C₁₄H₁₅ClN₂OPd in P1̄, triclinic
functional: r²SCAN+rVV10
E_hull: 233 meV atom⁻¹
cohesive energy of the solid: 4.83 eV atom⁻¹
ρ: 1.78 g/cc

MgNiPuO₆ in C2/c, monoclinic
functional: r²SCAN+U
cell volume per atom: 11 Å3/atom

Al₂Si₂O₅(OH)₄ in Cc, monoclinic
functional: r²SCAN+rVV10
cell volume per atom: 9 Å3/atom
experimental value: volume 9.76 Å³/atom (diffraction)

V1.75Fe0.25O3 in C2/c, random alloy
functional: r²SCAN+U
ΔE_mix: 6.0 meV atom⁻¹
enthalpic interaction parameter: 0.138 eV per shared site
ρ: 4.94 g/cc
relative excess volume V^E/V_Vegard: 0.1 %

ordered Ba₀.₅Ca₂.₅Mg₂ in P4/mmm, tetragonal
functional: r²SCAN
barium 5p occupation number per atom: 6.0
band center ε_5p − E_F of occupied Ba states: -14.48 eV

YZrP₂ in R3̄m, rhombohedral
functional: r²SCAN
ε_2^inter(0.5 eV): 10
ε_2^inter(0.75 eV): 6.7
ε_2^inter(1 eV): 6.6
ε_2^inter(1.25 eV): 5.4
ε_2^inter(1.5 eV): 5.6
ε_2^inter(2 eV): 7.2

ferroelectric orthorhombic zirconia, (1 1 0) facet, film thickness 7.3 Å
functional: r²SCAN
surface energy γ: 1.6 J/m²
experimental value: ZrO2 (phase not stated): mean surface energy 0.6 J/m²

LaNi₂O₄ in C2/c, monoclinic, K substitutional on La (K_{La}), 1 of 4 replaced
functional: GGA-PBEsol
remark: doubtful: it relaxed to a cell whose proportions differ from the given one's by over 8%
average DOS within approximately ±0.4 eV of the Fermi level: 0.621 states/eV per atom
spin polarisation of the electronic states near the Fermi level: -63.07 %
M_tot per cell: 6 Bohr magnetons
maximum local spin moment: 0.554 Bohr magnetons

Ca₈CuZn₂ in Cm, monoclinic
functional: r²SCAN
E_hull: 90 meV atom⁻¹
cohesive energy of the solid: 2.16 eV atom⁻¹
ρ: 2.30 g/cc

Y₇Ir₂Se₂ in Imm2, orthorhombic
functional: r²SCAN
ε_2^inter(3 eV): 9.9
ε_2^inter(5 eV): 8.0

hafnium disilicide on gallium antimonide (110)
functional: r²SCAN
γ_int: 0.78 J/m²

SrP in P6̄2m, hexagonal
functional: r²SCAN and r²SCAN+rVV10
remark: signs depend on the cell's orientation
linear electro-optic coefficient r11: 0.38 pm/V